Formula & Symmetry & Case & Method & Paramagnet's gap by DMFT [eV] & Mass enhancement by DMFT & Electronic heat capacity coefficient γ by DMFT, per formula unit [mJ/(mol K²)] & Paramagnet's largest lasting local moment along one axis by DMFT [μB] & Largest instantaneous local moment along one axis by DMFT [μB] & measured \\
\hline
LaCu3Ru4O12 & Im-3 & double counting: following, kelvin: 600 & PBEsol+DMFT at 600 K, paramagnetic & 0.0 & 4.8 & 391.0 & 2.0 & 2.39 & LaCu3Ru4O12 (Im-3): Sommerfeld coefficient = 137.6 mJ/(mol K²) (at a low temperature, from the specific heat, on a polycrystal) \\